Experimentally, K2S3 (Cmc21) has a density of 2.102 g/cm³. We ran GGA-PBE on K$_2$S$_3$ [Cmc2$_1$] and found that its crystallographic density D$_x$ is 2.03 g/cm^3 and its cohesive energy per atom is 2.99 eV atom⁻¹.
When Ag$_3$F$_8$ [P2$_1$/c] is calculated with HSE, the computed minimum direct band gap is 2.49 eV.
We ran GGA-PBE on PtTa [P4/mmm] and found that its B$_0$ is 248 GPa.
When Pt$_3$La$_4$Si [Pmn2$_1$] is calculated with r²SCAN, the volume is 26 A^3/atom.
We ran GGA-PBEsol on HgZnS2 [P3m1] and found that its a is 3.948 Å, its length of lattice vector c is 6.579 Å, its crystallographic density D$_x$ is 6.172 g/cm^3 and its average nearest-neighbor distance ⟨d$_{NN}$⟩ is 2.378 Å.
When Lu$_2$TlCsSe$_4$ [P2/m] is calculated with HSEsol, the computed E$_{gap}$ is 2.0 eV.
We ran r²SCAN on NaBiB$_2$O$_6$ [R$\bar{3}$] and found that its magnetization M is 0.0 μB per atom.
In the lab, YS (Fm-3m) shows a Debye temperature of 387 K (NaCl structure, from elastic constants). We ran GGA-PBEsol on rock-salt YS and found that its Debye temperature from elastic wave velocities is 386.4 K.
We ran r²SCAN on C14 VBe2 [P63/mmc] and found that its volume is 10 A^3/atom.
When ordered Ga$_{0.5}$Al$_{0.5}$N [Pna2$_1$] is calculated with GGA-PBE, the crystallographic density D$_x$ is 4.63 g/cm^3, the energy relative to competing phases is 0 meV per atom and the cohesive energy per atom is 5.06 eV atom⁻¹.
We ran GGA-PBE on AsAlNSb [R3m] (lattice parameters set to InAlNSb values) (remark: doubtful) and found that its average Fermi velocity is 5.873 10⁵ m/s.
We ran r²SCAN on ScPb$_3$F$_9$ [R$\bar{3}$] and found that its electronic dielectric constant is 3.09.
As measured, CuSbSe2 (Pnma) has a formation enthalpy of -98.5 kJ/mol (298 K, EMF). When příbramite (CuSbSe2) [Pnma] is calculated with r²SCAN+rVV10, the formation energy from the elements is -0.2 eV atom⁻¹.
When Al2AsTe [P63/mmc] is calculated with r²SCAN, the formation energy from the elements is -0.5 eV atom⁻¹.
As measured, InP (P63mc) has a band gap of 1.42 eV (nanostructure, 300 K, photoluminescence). When WZ InP is calculated with HSE, the computed E$_{gap}$ is 1.5 eV.
In the lab, LiLaSiS4 (Ama2) shows a band gap of 3.71 eV. We ran r²SCAN+rVV10 on LiLaSiS4 [Ama2] and found that its computed E$_{gap}$ is 2.9 eV.
Measurements on BaCsI3 (phase not stated) find a density of 4.8 g/cm³ (single crystal, Eu-doped). We ran GGA-PBE on BaCsI$_3$ [R$\bar{3}$] and found that its crystallographic density D$_x$ is 3.52 g/cm^3, its energy relative to competing phases is 5 meV per atom and its cohesive energy per atom is 3.03 eV atom⁻¹.
We ran r²SCAN on AgTiO$_4$B [P6$_3$] and found that its magnetization M is 0.0 μB per atom.
We ran r²SCAN+rVV10 on K$_4$Li$_3$Be$_3$BF$_{16}$ [P3] and found that its volume is 14 A^3/atom.
When Ac$_2$BaSi$_2$O$_8$ [R$\bar{3}$m] is calculated with r²SCAN (remark: without LO-TO splitting), the top zone-centre optical mode is 895 cm^-1.
Experimentally, I2O5 (P21/c) has a density of 5.08 g/cm³. We ran r²SCAN+D4 on I$_2$O$_5$ [Pc] and found that its crystallographic density D$_x$ is 5.04 g/cm^3.
Experimentally, AlN (F-43m) has a static permittivity of 8.07 (film, from the ellipsometric dielectric function). We ran DFT-LDA on cubic AlN [F$\bar{4}$3m] and found that its static k value is 8.
When MgNiF6 [R-3] is calculated with r²SCAN+U, the crystallographic density D$_x$ is 3.73 g/cm^3 and the energy relative to competing phases is -45 meV per atom.
When the Ca defect in 4e17 cm⁻³ doped Ga$_{14}$In$_{22}$N$_{36}$ of thickness 800 nm is calculated with HSE06 multiphonon and radiative capture in SRH statistics, the common logarithm of the Shockley–Read–Hall recombination lifetime is -9.42 s.